Calculated properties

Ca3Mn2O5 (Immm)
functional: HSE06
near-Fermi-level density of states (DOS, window half-width ≈ 0.2 eV): 0.093 states/eV per atom
spin polarisation near the Fermi level: 19.60 %
maximum spin magnetic moment on a single atom: 3.225 μB

In2CoNiSn2 (R3m)
functional: r2SCAN
near-Fermi-level density of states (DOS, window half-width ≈ 0.2 eV): 0.546 states/eV per atom

ScCo₂Sn (Fm3̄m), at 5 GPa
functional: optB88-vdW+SOC
near-Fermi-level density of states (DOS, window half-width ≈ 0.2 eV): 0.384 states/eV per atom
maximum spin magnetic moment on a single atom: 0.612 μB
max. abs. orbital moment on a single atom: 0.026 μB
observed: ScCo2Sn (Fm-3m) at ambient pressure: ordered moment 0.55 μB (for Co, magnetization at 5 K)

Ru2PtAgAl6 (Amm2)
functional: PBEsol
near-Fermi-level density of states (DOS, window half-width ≈ 0.2 eV): 0.155 states/eV per atom

Hf₅Fe (C2/m)
functional: r2SCAN
near-Fermi-level density of states (DOS, window half-width ≈ 0.2 eV): 0.974 states/eV per atom

TiCo₂Al₂ (I4/mmm)
functional: r2SCAN
near-Fermi-level density of states (DOS, window half-width ≈ 0.2 eV): 0.693 states/eV per atom
spin polarisation near the Fermi level: -46.28 %
maximum spin magnetic moment on a single atom: 1.707 μB

Ti₂VCN₂ (Imm2)
functional: AM05
near-Fermi-level density of states (DOS, window half-width ≈ 0.2 eV): 0.467 states/eV per atom

Zr6Ru5Pd (Immm), (001) surface, 20.7 Å film
functional: r2SCAN+rVV10
near-Fermi-level density of states (DOS, window half-width ≈ 0.2 eV): 0.634 states/eV per atom

Ag₂ZnIn (I4̄m2)
functional: r2SCAN+D3(BJ)
near-Fermi-level density of states (DOS, window half-width ≈ 0.2 eV): 0.287 states/eV per atom
mean Fermi velocity ⟨vF⟩: 10.08 10⁵ m/s

HfNb3CN2 (Imm2)
functional: HSE06
near-Fermi-level density of states (DOS, window half-width ≈ 0.2 eV): 0.361 states/eV per atom

Ta₂V₃Re (R3̄m)
functional: LDA
near-Fermi-level density of states (DOS, window half-width ≈ 0.2 eV): 0.459 states/eV per atom

HfZrTiN2 (R3m)
functional: r2SCAN
near-Fermi-level density of states (DOS, window half-width ≈ 0.2 eV): 0.341 states/eV per atom
intraband plasma frequency ωp (isotropic average): 3.224 eV
basal-plane Drude plasma energy ħω_p: 2.841 eV
Drude ħω_p (c-axis component): 3.879 eV
product of resistivity and electron mean free path, averaged over directions: 20.43 10⁻¹⁶ Ω m²
ρ0λ within the basal plane: 24.56 10⁻¹⁶ Ω m²

TiO (P-62m), +4.5% biaxial strain in the (0001) plane
functional: GFN1-xTB (tight binding)
near-Fermi-level density of states (DOS, window half-width ≈ 0.2 eV): 1.058 states/eV per atom
energy relative to the unstrained structure: 42.49 meV per atom
direction-averaged in-plane stress σip (positive for tension): 12.96 GPa

Pt₇Ni₂ (P3̄1m)
functional: HSE06
near-Fermi-level density of states (DOS, window half-width ≈ 0.2 eV): 0.508 states/eV per atom
spin polarisation near the Fermi level: -8.32 %
maximum spin magnetic moment on a single atom: 1.487 μB

Pb2CrO4 (I4/mmm), on the lattice of Ba2CrO4
functional: LDA
near-Fermi-level density of states (DOS, window half-width ≈ 0.2 eV): 0.435 states/eV per atom
spin polarisation near the Fermi level: 99.27 %
maximum spin magnetic moment on a single atom: 1.834 μB

Mg5Rh6Bi (Cmmm), (010) surface, 19.8 Å film
functional: HSE06
near-Fermi-level density of states (DOS, window half-width ≈ 0.2 eV): 0.299 states/eV per atom